r²SCAN gives KBaNb2O6 [Fm-3m] a spectral width of the transparent region above the lowest plasmon frequency of 2.25 eV, a hyperbolic window width ΔE of 0.00 eV, a C* (CIE L*C*h) of 24, a lightness index L* of 21, a CIELAB a* of -3 and a b* value of -24.
PBEsol predicts that ThSi [Fm-3m] has a thermal pressure coefficient at 300 K (PBEsol) of 1.70 MPa/K.
r²SCAN gives KNiSnO4 [C2] an E_form of -1.58 eV atom⁻¹.
r²SCAN predicts that Tl4UO5 [I4/m] has a net spin moment of 0.00 Bohr magnetons per atom.
r²SCAN predicts that Cu2Mg(PO4)2 [P1] has a computed direct band gap of 1.38 eV.
r2SCAN, of the electrons alone, at long wavelengths gives Na5Co2Al3O10 [C2/m] an index of refraction of 1.912 and an optical birefringence of 0.335.
DD-r2SCANH with spin-orbit coupling gives Li2CuAs [F-43m] a DD-r2SCANH minimum direct gap minus fundamental gap of 0.00 eV.
r²SCAN gives 4H-Ag [P63/mmc] a ρλ figure of merit for basal-plane transport of 8.552 10⁻¹⁶ Ω m² and a c-axis resistivity scaling figure of merit (ρ0λ) of 8.770 10⁻¹⁶ Ω m².
TPSS predicts that CaRu2As2 [I4/mmm] has an atomic volume of 18.2 Å^3/atom.
r²SCAN predicts that Ag3Bi5I12 [R3] has a net spin moment of 0.00 Bohr magnetons per atom.
revPBE gives Si substituting for Al in AgPdAl2 [Fm-3m] (25% Si) a near-Fermi-level density of states (DOS, window half-width ≈ 0.4 eV) of 0.277 states/eV per atom.
r²SCAN gives MgBe4S5 [Cmc21] an electronic contribution to the dielectric constant of 4.72, a frequency of the lowest-lying optic mode at the zone centre of 134 cm^-1, a highest Γ-point phonon frequency including LO–TO splitting of 642 cm^-1 and a mean wavenumber of the polar vibrational modes of 426 cm^-1.
PET-OMat-S (machine-learned potential) predicts that WTa2Pt [P4/mmm] has a minimum optical phonon frequency ω_min at the Γ point (imaginary modes negative) of 68.90 cm^-1.
PBEsol+DMFT at 600 K with a fixed double counting, paramagnetic predicts that Fe3BN3 [P4mm] (double counting: fixed, kelvin: 600) has a band gap of the paramagnetic state from DMFT of 0.0 eV, a largest long-time local moment (z component, paramagnetic DMFT) of 3.3 μB and a largest instantaneous local magnetic moment along one axis from DMFT of 3.38 μB.
r²SCAN gives SrNi2Ge [P63/mmc] a bulk modulus B of 81 GPa.
As measured, SiO2 (P42/mnm) has an optical gap of 8.75 eV (single crystal, 290 K, optical absorption threshold). GW (G0W0 from PBEsol) predicts that quartz (SiO2) [P3121] has a computed Eg (direct) of 9.181 eV.
r2SCAN+rVV10 predicts that Sb3AsO6 [P1] has a frequency of the lowest-lying optic mode at the zone centre of 58 cm^-1 and a highest Γ-point phonon frequency including LO–TO splitting of 813 cm^-1.
r2SCAN+rVV10 gives LiAuS [Cmme] a net spin moment of 0.00 Bohr magnetons per atom.
r²SCAN predicts that Ti2TaRe [I4/mmm] has a crystal density of 11.93 g/cm3, a cohesive energy of 6.33 eV atom⁻¹ and an electronic DOS g(EF) of 1.32 per eV per atom.
LDA predicts that Pb4Te3Se [Pm-3m] has a G_VRH of 29.86 GPa, a Hill-averaged Young's modulus of 75.10 GPa, a Poisson's ratio (Hill) of 0.258, a speed of sound (longitudinal, polycrystalline) of 3.292 km/s, a polycrystalline transverse sound velocity of 1.881 km/s and an elastic-constant Debye temperature TD of 196.5 K.
When SiC (P63mc) is measured, the static permittivity is 9.66 (4H, 300 K). PBEsol predicts that 4H-SiC [P63mc] has a static dielectric constant of 10.6.
PBE gives TmPdIn [P-62m] a shear modulus μ of 27.2 GPa and a Young's modulus of elasticity of 74 GPa.
PBE gives SnSiO4 [Cmmm] a G_VRH of 121.6 GPa and a Hill-averaged Young's modulus of 308.4 GPa.
r2SCAN+U predicts that K3U4O12 [C2/m] has a computed electronic band gap of 1.45 eV.